Task: estimate the r²SCAN+rVV10 result for CdPuO2(TeO3)2 (C2/m).
Answer: formation energy -1.7 eV/atom

Q: What does r²SCAN+rVV10 give for Cu3GeS4 (I-42m, #121)?
A: The formation energy is -0.4 eV/atom.

Q: What does HSE06 give for AlZn4Au5 (P4/mmm, #123) (remark: doubtful: it includes the strain energy of another functional's geometry)?
A: The formation energy is -0.3 eV/atom.

Q: What does r2SCAN give for InNb2Hf2 (I4/mmm, #139)?
A: The formation energy is -0.2 eV/atom.

Task: estimate the r2SCAN result for BeS (P63mc).
Answer: formation energy -1.2 eV/atom
Experiment gives BeS (F-43m) a formation enthalpy of -55.8 kcal/mol (298 K).

Task: estimate the LDA result for CuNi2Ta (I4/mmm, #139).
Answer: formation energy -0.2 eV/atom

Task: estimate the r2SCAN result for Ca3PdN (Pm-3m).
Answer: formation energy -0.8 eV/atom

Task: estimate the r2SCAN result for Ir3NiMg2Si4 (P-4m2, #115).
Answer: formation energy -0.7 eV/atom

Task: estimate the r²SCAN+rVV10 result for Bi2HfCs2 (Ibam, #72).
Answer: formation energy -0.5 eV/atom

Task: estimate the LDA result for Ca2GeS3 (P-3m1, #164) (remark: doubtful: it includes the strain energy of another functional's geometry).
Answer: formation energy -1.6 eV/atom

Q: What does r2SCAN give for Os2Ti3C2 (R-3m, #166)?
A: The formation energy is -0.6 eV/atom.

Task: estimate the SevenNet-l3i5 (machine-learned potential) result for Cu4Lu3YC4 (Cmmm, #65).
Answer: formation energy -0.3 eV/atom

Q: What does r²SCAN+U give for TbNiSO7H3 (P212121, #19)?
A: The formation energy is -1.9 eV/atom.

Task: estimate the r²SCAN+rVV10 result for pyrite-type MnTe2.
Answer: formation energy -0.4 eV/atom
Experiment gives MnTe2 (Pa-3) a formation enthalpy of -124.7 kJ/mol (powder, 298 K, EMF with liquid electrolyte).

Task: estimate the r2SCAN result for ordered LaAl0.75Ga0.25 (C2/m, #12).
Answer: formation energy -0.5 eV/atom

Q: What does PBEsol give for CrAsTe (P213, #198)?
A: The formation energy is -0.1 eV/atom.